Computed values

AlAuHf2 (space group Amm2) was studied in DFT-r2SCAN, where its interband part of Im ε(ω) at a photon energy of 3 eV equals 11 and its interband part of Im ε(ω) at a photon energy of 5 eV equals 9.6.

A (321)-oriented surface of CuIrZr4 (space group I422) was studied in DFT-r2SCAN, where its γ_surf equals 1.93 J m⁻².

Within EAM (force field), CuAg (space group P-6m2) (remark: without LO-TO splitting) is found to have an ω_max(Γ) of 213 cm^-1.

Within r2SCAN with spin–orbit coupling, TaNi5Rh2 (space group Pbam) is found to have a Ta orbital moment for magnetization along the a axis of -0.005 μB and a local orbital moment on Ta for spin quantisation along the c axis of -0.006 μB.

Within r2SCAN+U+rVV10, TiHfCl6 (space group P-31c) is found to have an average Bader volume of Hf of 11.4 Å^3, an average Bader volume of Ti of 11.6 Å^3 and an average Bader volume of Cl of 29.5 Å^3.

The point defect Ti_W (site 2 of 2) in W2Ta5CN6 (space group P3m1) (25% Ti) was studied in DFT-PBEsol, where its near-Fermi-level density of states (DOS, window half-width ≈ 0.4 eV) equals 0.302 states/eV per atom.

Within DFT-PBEsol, Ta3Hf2Mo3C8 (space group P2/m) is found to have a near-Fermi-level density of states (DOS, window half-width ≈ 0.4 eV) of 0.330 states/eV per atom.

Within MVS, the point defect In_V in corundum-type vanadium sesquioxide (1 in 16) is found to have a near-Fermi-level density of states (DOS, window half-width ≈ 0.4 eV) of 0.598 states/eV per atom, a near-E_F spin polarization of 97.16 %, a total magnetic moment per cell of 29.99 μB and a largest on-site spin moment of 1.887 μB.

Within r2SCANh, bismuth niobate (space group Cc) is found to have a calculated band gap of 3.81 eV. In experiments on BiNbO4 (phase not stated), the band gap is 2.6 eV.

Within r2SCAN+rVV10, ZrFr2Te3 (space group Cmcm) is found to have a cell volume per atom of 45.7 Å³ per atom.

Within r2SCAN with HSE06 band edges, the point defect O_i in thortveitite-type indium disilicate is found to have a ZPL position for hole capture by a center of charge -2 of 2.59 eV, a Franck-Condon shift d_FC for capture of a hole by a center of charge -2 of 1.10 eV and a luminescence peak if a centre of charge -2 captures a hole radiatively of 1.49 eV.

Ni4NbP2 (space group P42/mnm) was studied in DFT-r2SCAN, where its shear modulus of elasticity equals 93 GPa and its E equals 247 GPa.

A (110)-oriented film of Co2TiSc (about 8 Å thick, with Y for the outermost Sc) was studied in DFT-PBEsol, where its workfunction equals 3.46 eV.

hexagonal terbium indate (space group P63cm) was studied in revPBE+D3, where its lattice constant a equals 6.339 Å and its c-axis lattice parameter equals 12.348 Å. When it is measured, a = 6.309, c = 12.307 Å (273 K, diffraction).

The (010) surface of Be2HgZnSe4 (space group Cm) (3.9 Å film) was studied in HISS+SOC, where its surface ionization potential equals 6.95 eV.

The point defect Cd_Cs in CdHoCsTe3 (space group Cmcm) was studied in DFT-HSE06 (remark: 4f levels left out), where its (0/+) CTL above the VBM equals 0.84 eV, its (0/+) CTL below the CBM equals 1.36 eV, its (-/0) CTL above the VBM equals 0.90 eV and its (-/0) CTL below the CBM equals 1.29 eV.